First-principles data

| formula | space group | case | theory | remark | result | measured |
|---|---|---|---|---|---|---|
| rhombohedral MgAcSiBr | #166 | on the lattice of MgAcGeBr | r2SCAN+D3(BJ) | - | lowest zone-centre optic mode frequency (negative when imaginary) 37.62 cm-1 | - |
| monoclinic Hf₂SnO₅ | #14 | - | r2SCAN+rVV10 | - | formation energy from the elements -3.23 eV per atom | - |
| orthorhombic La₃ZnO | #74 | - | r2SCAN, with independent particles | - | k (film, λ = 365 nm) 2.04; n (film, λ = 365 nm) 1.44 | - |
| rhombohedral TlYIn₂O₆ | #146 | - | r²SCAN | - | first-neighbor distance r(In–O) 2.13 angstrom; first-neighbor distance r(Y–O) 2.21 angstrom; first-neighbor distance r(Tl–O) 2.22 angstrom | - |
| trigonal Sn₃S₃Se₂Te | #156 | -1.6% biaxial strain in the (0001) plane | rev-vdW-DF2 | doubtful: the average over energy may be far from the value at the Fermi level itself, and can even change the other way | average DOS within approximately ±0.2 eV of the Fermi level 0.223 states/eV per atom | - |
| lithium strontium hexafluoroaluminate (LiSAF) | - | - | r2SCAN+D4 | - | a-axis lattice constant 5.047 angstrom; unit-cell parameter c 10.269 angstrom | a = 5.084, c = 10.21 Å (LiCaAlF6 type) |
| cubic V₆IrSi | #200 | - | r²SCAN | - | average Bader charge of V 0.65 e; average Bader charge of Ir -2.45 e; average Bader charge of Si -1.45 e | - |
| orthorhombic YRu₂Ge₃ | #63 | Ru-99 Mossbauer data | r²SCAN | - | average Mössbauer isomer shift (IS) referenced to ruthenium metal -0.45 mm/s | - |
| orthorhombic Mg₂VN₃ | #36 | - | r²SCAN | - | vibrational free energy at 50 K 81 meV atom⁻¹; vibrational free energy at 100 K 80 meV atom⁻¹; vibrational free energy at 200 K 75 meV atom⁻¹; vibrational free energy at 298 K 63 meV atom⁻¹; vibrational free energy at 600 K -6 meV atom⁻¹; vibrational free energy at 1000 K -151 meV atom⁻¹ | - |
| pyrophanite (manganese metatitanate) | #148 | at 300 K | r2SCAN+U | - | median phonon MFP for thermal transport 48 nm; median group velocity of heat-carrying phonons 3.9 km/s; median τ_ph (heat carriers) 9.7 ps | - |
| trigonal NiGe₄ | #164 | - | r²SCAN | - | ρ_calc 5.97 g/cm^3; energy relative to competing phases 54 meV atom⁻¹; cohesive energy E_c 4.09 eV per atom; total density of states (TDOS) at E_F 0.19 per eV per atom | - |
| monoclinic NaCa₂YBr₈ | #10 | - | r2SCAN+rVV10 | - | first-neighbor distance r(Y–Br) 2.78 angstrom; first-neighbor distance r(Ca–Br) 2.82 angstrom; first-neighbor distance r(Na–Br) 2.87 angstrom | - |
| hexagonal Mn₆Ga₅ | #194 | - | r²SCAN | - | atomic volume 14.8 Å³ per atom | - |
| BaSrHgPb | F-43m | - | PET-OMAD-S (machine-learned potential) | - | B_0 28 GPa | - |
| trigonal Zn₈GaAl₆ | #147 | - | r²SCAN | - | V_zz(Ga) 6.42 ×10²¹ V/m²; η_Q(Ga) 0.00; absolute value of eQV_zz/h at the gallium nucleus 26.5 MHz; maximum gallium nuclear quadrupole resonance (NQR) frequency 13.3 MHz; V_zz(Al) -1.18 ×10²¹ V/m²; η_Q(Al) 0.62 | - |
| YbCuAl | P-62m | - | r²SCAN | - | V_zz(Al) -0.40 ×10²¹ V/m²; η_Q(Al) 0.70; absolute value of eQV_zz/h at the aluminum nucleus 1.43 MHz; maximum aluminum nuclear quadrupole resonance (NQR) frequency 0.397 MHz | - |
| trigonal CaHfN₂O₈ | #147 | - | r²SCAN | - | B_0 69 GPa | - |
| (010) orthorhombic MgHg₂S₃ surface | #36 | S termination above MgHg₂S₂ | r2SCAN+rVV10 | - | outward relaxation of surface S atoms relative to the slab center 0.15 angstrom | - |
| tetragonal YBiO₄ | #88 | - | r²SCAN | elastically unstable | C11 256 GPa; C12 117 GPa; C13 67.7 GPa; C33 211 GPa; C44 28.8 GPa; C66 2.9 GPa | - |
| (11-20) hexagonal Nd₃Tb₃CrBiTe surface | #174 | - | PBEsol | - | surface energy σ 0.88 J m-2 | - |
| orthorhombic MgZn₃S₂Se₂ | #25 | on the lattice of CdZn3S2Se2 | HSE06 | - | theoretical minimum direct band gap 2.743 eV; G_VRH 27.49 GPa; Young's modulus E in the Hill approximation 71.10 GPa; ν_H 0.293; longitudinal wave speed c_L in a polycrystal 4.831 km/s; transverse elastic wave velocity in the polycrystal 2.615 km/s | - |
| triclinic MgNiZn₁₁ | #2 | neutral Zn vacancy (next to 2 Mg, 1 Ni and 9 Zn), 26-atom cell | AM05 | - | average DOS within approximately ±0.4 eV of the Fermi level 0.291 states/eV per atom | - |
| hexagonal Hf₃Ti₃CoAs₂ | #189 | - | r²SCAN | - | absolute value of eQV_zz/h at the titanium nucleus 12.0 MHz; maximum titanium nuclear quadrupole resonance (NQR) frequency 2.48 MHz; V_zz(Co) 7.65 ×10²¹ V/m²; η_Q(Co) 0.00; absolute value of eQV_zz/h at the cobalt nucleus 77.7 MHz; maximum cobalt nuclear quadrupole resonance (NQR) frequency 16.6 MHz | - |
| EuAcPd4 | F-43m | - | r²SCAN | - | Drude plasma energy ħΩ_p 3.57 eV; √⟨v_F²⟩ 3.88 ×10⁵ m/s; ρ_0λ product 16.0 ×10⁻¹⁶ Ω m²; current spin polarisation P -8 % | - |
| orthorhombic PbS (lead monosulfide) | #63 | - | r2SCAN + SOC | - | r2SCAN E_g w/ SOC 1.07 eV | PbS (NaCl type, Fm-3m): band gap = 0.42 eV |
| rock-salt titanium(III) nitride | #225 | +1.2% biaxial strain in the (111) plane | r²SCAN | - | atomic volume 9.6 Å³ per atom | unstrained TiN (Fm-3m): volume = 9.51 Å³/atom (diffraction) |
| rhombohedral Mn₂O₃ (manganic oxide) | #148 | - | r2SCAN+U | - | convex hull distance ΔE_hull 29 meV atom⁻¹; ρ_calc 5.11 g/cm^3 | Mn2O3 (bixbyite, Tl2O3 type, Ia-3): density = 5.032 g/cm³ (298 K, X-ray density) |
| triclinic Ni₃Fe₄(PO₄)₆ | #2 | - | r2SCAN+U | - | C24 4.8 GPa; C25 -4.7 GPa; C26 2.5 GPa; C34 -1.2 GPa; C35 -6.9 GPa; C36 1.2 GPa | - |
| trigonal Sr₆IrO | #162 | -0.8% uniaxial strain along [0001] | HSE06 | - | atomic volume 40.2 Å³ per atom | - |
| tetragonal MgAg₄Ga₂ | #139 | - | r²SCAN | - | ρλ figure of merit along the worst transport axis 16.0 ×10⁻¹⁶ Ω m² | - |
| α-trisilicon tetranitride | - | S-on-N substitution, site 6c at 0.0 0.69 0.04, in the growth that favours it most | r2SCAN with HSE06 band edges | - | formation energy at the VBM for charge state +1 0.04 eV; formation energy at the VBM for charge state -1 8.99 eV; formation energy at the VBM for charge state -2 13.82 eV; formation energy at the VBM for charge state -3 19.03 eV | - |
| tetragonal Nb₂RuAu | #123 | - | r²SCAN | - | average Bader charge of Nb 1.00 e; average Bader charge of Ru -0.70 e; average Bader charge of Au -1.30 e | - |